| Compound | Space group | System | expt. | Theory | Remark | Result |
|---|---|---|---|---|---|---|
| Nb-1212 (NbCu2GdSr2O8) | No. 140 | - | - | r2SCAN+U | - | lowest optical vibration at Γ -88 cm⁻¹ |
| non-crystalline Zr77Mo23 | - | - | - | r2SCAN | a learned potential made the glass | density 7.142 g/cm³; mean coordination 12.503; mean bond length 3.140 Å; formation energy 0.130 eV/atom |
| tetragonal IrNi4Ca2Sb3 | No. 115 | - | - | r2SCAN | - | electrons per atom (filled shells, Sb 5p) 4.0; band centre from the Fermi level (filled shells, Sb 5p) -3.87 eV |
| TaMnIrPt | Pmmm | - | - | r2SCAN | - | states at the Fermi level per eV per atom of its element (Ta 5d) 0.60; states at the Fermi level per eV per atom of its element (Mn 3d) 0.74; states at the Fermi level per eV per atom of its element (Ir 5d) 0.26; states at the Fermi level per eV per atom of its element (Pt 5d) 0.16 |
| TiNbGe | I4/mmm | - | - | r2SCAN | - | interband ε2 (0.5 eV) 58; interband ε2 (0.75 eV) 51; interband ε2 (1 eV) 40; interband ε2 (1.25 eV) 32; interband ε2 (1.5 eV) 32; interband ε2 (2 eV) 20 |
| tetragonal SnGeSi4 | No. 119 | neutral germanium on the tin site (Ge_Sn), 30-atom supercell, referenced to the pure elements | - | r2SCAN | - | defect formation energy -0.40 eV |
| monoclinic Ti2PuLi3S6 | No. 12 | - | - | r2SCAN | - | mean Bader basin volume (Li) 3.7 Å³; mean Bader basin volume (Pu) 19.1 Å³; mean Bader basin volume (Ti) 9.9 Å³; mean Bader basin volume (S) 27.6 Å³ |
| tetragonal AlIn2Ti3 | No. 123 | - | - | r2SCAN | - | reflectance (450 nm) 47 %; reflectance (550 nm) 49 %; reflectance (633 nm) 51 %; reflectance (650 nm) 50 % |
| CaMgNiGe2 | I-4m2 | - | - | r2SCAN | - | reflectance (450 nm) 51 %; reflectance (550 nm) 47 %; reflectance (633 nm) 42 %; reflectance (650 nm) 42 % |
| Cs3NaMg2Pb2 | Pm | - | - | r2SCAN | - | nearest neighbours (Mg–Pb) 2.83 Å; nearest neighbours (Na–Pb) 3.39 Å; nearest neighbours (Cs–Pb) 3.88 Å |
| tetragonal Cu2BiYO2S2 | No. 99 | - | - | r2SCAN | - | energy above hull 25 meV/atom; cohesive energy 4.73 eV/atom; density 6.95 g/cm³; formation energy with spin-orbit coupling -1.452 eV/atom |
| orthorhombic Hg2Mg5Ba | No. 71 | - | - | MACE-MPA-0 (machine-learned potential) | - | shear modulus (Hill average) 17.04 GPa; Young's modulus (Hill average) 43.64 GPa; Poisson's ratio (Hill average) 0.280; longitudinal speed of sound in a polycrystal 3.309 km/s; transverse speed of sound in a polycrystal 1.828 km/s; elastic Debye temperature 202.5 K |
| tetragonal HgCuAgGeS4 | No. 82 | hydrogen in an interstitial position (H_i) | - | HSE06 | - | transition level above valence band (+1/0) 1.04 eV; transition level below conduction band (+1/0) 0.00 eV |
| monoclinic BiSbSTe2 | No. 8 | uniaxially strained by +2% along [010] | - | r2SCAN+D3(BJ) | - | longest distance from Te to its first shell of neighbours 3.194 Å; mean transverse strain -0.661 % |
| DyCoGa | Pnma | - | - | r2SCAN | - | field gradient Vzz (Co) 2.54 ×10²¹ V/m²; field gradient's asymmetry (Co) 0.48; quadrupole coupling size (Co) 25.8 MHz; highest NQR line (Co) 5.39 MHz; field gradient Vzz (Ga) 4.89 ×10²¹ V/m²; field gradient's asymmetry (Ga) 0.27 |
| triclinic vanadium dioxide | No. 2 | - | VO2 (P21/c): density = 4.65 g/cm³; VO2 (monoclinic M1, P21/c): bulk modulus = 194 GPa (single crystal, 300 K, single-crystal XRD equation of state) | r2SCAN+U | - | shear modulus 52.0 GPa; Young's modulus 132 GPa; Poisson ratio 0.27; density 3.91 g/cm³; hydrostatic bulk modulus 87.9 GPa; universal anisotropy index 0.66 |
| monoclinic AuPd6Tc | No. 12 | - | - | PBEsol | - | net moment 0.00 μB/atom |
| monoclinic Nb6C5 | No. 12 | - | - | r2SCAN | - | elastic Debye temperature 674.6 K |
| orthorhombic Ge17Se3 | No. 51 | temperature: 300 | - | r2SCAN | - | share of the heat-carrying phonons' scattering that is by four-phonon collisions at 300 K by the Boltzmann equation in r2SCAN 13.4 %; free path beyond which half of the heat is carried at 300 K by the Boltzmann equation in r2SCAN 28.5 nm |
| Sr2Zn5Sn3 | Ibam | - | - | r2SCAN | - | states at the Fermi level 0.27 per eV per atom |
| tetragonal GaIn8Ca2 | No. 123 | - | - | r2SCAN | - | electrons per atom (filled shells, In 5s) 1.3; band centre from the Fermi level (filled shells, In 5s) -4.98 eV; electrons per atom (filled shells, In 5p) 2.0; band centre from the Fermi level (filled shells, In 5p) -2.95 eV; electrons per atom (filled shells, Ga 4s) 1.1; band centre from the Fermi level (filled shells, Ga 4s) -6.48 eV |
| yttrium aluminum garnet (Y3Al5O12) | - | magnesium substitutional on aluminum (Mg_Al), site at 0 0 0, multiplicity 16, Wyckoff letter a | - | r2SCAN with HSE06 band edges | - | unpaired electrons (charge +1) 0.00; unpaired electrons (charge 0) 1; unpaired electrons (charge -1) 0.00 |
| RbOsOBr4 | C2/m | - | - | r2SCAN+rVV10 | - | volume 26.1 Å³/atom |
| Si29C38H33 glass (at.%, 2.379 g/cm3) | - | - | - | r2SCAN+rVV10 | a learned potential made the glass | Young's modulus 190.236 GPa; mean bond length 1.874 Å; formation energy 0.006 eV/atom; pressure 1.536 GPa |
| tetragonal MoHf2B2 | No. 127 | - | - | r2SCAN | - | unscreened plasma energy of free electrons 4.87 eV; least unscreened plasma energy over polarisations 4.09 eV; lowest plasmon 21.72 eV; plasmonic quality −ε1/ε2 at 633 nm 0.06; sunlight absorbed by an opaque piece 44 %; daylight through a 10 nm film 36 % |
| In8P3Sb5 | Cm | Si substituting for In (site 5 of 8), 1 in 24 | - | HSE06 | - | calculated gap between filled and empty levels 0.000 eV |
| tetragonal Co4Mn3Ge | No. 139 | - | - | r2SCAN | - | energy of formation -0.19 eV/atom |
| cubic Pt7V | No. 225 | - | - | optPBE-vdW | - | volume 15.6 Å³/atom |
| hexagonal W5N6 | No. 193 | - | - | r2SCAN | - | volume 10.5 Å³/atom |
| orthorhombic GaZn2Au4 | No. 63 | - | - | r2SCAN | - | interband ε2 (3 eV) 7.5; interband ε2 (5 eV) 3.7 |
| ZnCdGa4O8 | C2/m | - | - | PBEsol | doubtful | mean electronic relative permittivity 4.710; long-wavelength refractive index (mean over directions) 2.170 |
| tetragonal SnY4Sb2 | No. 122 | - | - | r2SCAN+rVV10 | - | site moments (Y) 0.24 μB; site moments (Sn) -0.06 μB; site moments (Sb) -0.04 μB |